Calculated properties

r²SCAN+rVV10 predicts that Cl₄Cu₂FrLi [No. 23] has a quadrupole coupling size (Cl) of 18.9 MHz and a highest NQR line (Cl) of 9.57 MHz.
r²SCAN+U predicts that B₂MgMnO₅ [No. 2] has a shear modulus of 52.3 GPa, a Young's modulus of 138 GPa, a Poisson ratio of 0.31, a density of 3.35 g/cm³, a hydrostatic bulk modulus of 115 GPa and a universal anisotropy index of 1.5.
DFT-r2SCAN predicts that CuLaS₂ [No. 62] has a quadrupole coupling size (Cu) of 15.4 MHz and a highest NQR line (Cu) of 7.68 MHz.
As measured, KO3Ta (Pm-3m) has a volume of 12.69 Å³/atom (298 K, diffraction). SevenNet-l3i5+D3(BJ) (machine-learned potential) predicts that perovskite KO₃Ta has a volume of 13 Å³ per atom.
DFT-PBEsol predicts that BeCd₄MgS₂Se₄ [No. 8] has a longitudinal speed of sound in a polycrystal of 4.069 km/s, a transverse speed of sound in a polycrystal of 1.935 km/s and an elastic Debye temperature of 222.9 K.
PBEsol+D3 predicts that cinnabar (HgS) [No. 154] (+0.8% equibiaxial strain in (11-20)) has an energy relative to the unstrained cell of 0.935 meV/atom and a mean in-plane stress, positive in tension of 0.905 GPa.
r²SCAN+rVV10 with HSE06 band edges gives InSe(0001) (P6₃/mmc)/orthorhombic SiS₂(100) a valence offset (film less substrate) of 1.22 eV and a conduction offset (film less substrate) of -1.53 eV.
GW (G0W0 from r²SCAN) gives Cd2GeSiAs4 [I-4] a calculated least direct gap of 1.02 eV, a quasiparticle weight at valence top of 0.76, a quasiparticle weight at conduction bottom of 0.77, a calculated band gap with spin-orbit coupling of 0.98 eV and a calculated least direct gap with spin-orbit coupling of 0.98 eV.
DFT-HSE06 predicts that a neutral S vacancy (site 6 of 6) in MgCd4HgS6 [Cm] (36-atom cell, from the pure elements) has a formation energy of 3.0 eV.
HISS gives Ga₃NPSb [No. 8] a density of states within about 0.2 eV of the Fermi level of 0.033 states/eV per atom.
DFT-r2SCAN gives Pd₃Y₄ [No. 166] a permittivity at 633 nm (ε1) of -3.8 and a permittivity at 633 nm (ε2) of 8.9.
DFT-r2SCAN predicts that MnCu4Zn [P4/mmm] has a resistivity times mean free path along worst axis of 37.5 ×10⁻¹⁶ Ω m².
r²SCAN+rVV10 predicts that the (100) face of C₁₂H₁₂BN₈Tl [No. 2] (Tl termination above H) has a tensile surface stress averaged over directions of 0.1 N/m.
DFT-r2SCAN predicts that BrCl₃PdTl₂ [No. 38] ([001] axis strained uniaxially by +1.6%) has a lowest optical phonon at the zone centre (negative if imaginary) of 32.00 cm⁻¹, a mean electronic relative permittivity of 3.779 and a long-wavelength refractive index (mean over directions) of 1.944.
DFT-PBEsol predicts that the (11-20) surface of TiRhZn [P-3m1] (8.7 Å film) has a surface energy of 1.8 J/m².
DFT-HSE06 predicts that V on Ga's site in GaAl3P4 [P-43m] has a zero phonon line (hole capture at charge -1) of 1.91 eV, a relaxation energy (hole capture at charge -1) of 0.19 eV, a mean phonon energy (hole capture at charge -1) of 43 meV, a lower bound on the Huang Rhys factor (hole capture at charge -1) of 4.5, a classical barrier to nonradiative capture (hole capture at charge -1) of 3.80 eV and an emission peak if radiative (hole capture at charge -1) of 1.72 eV.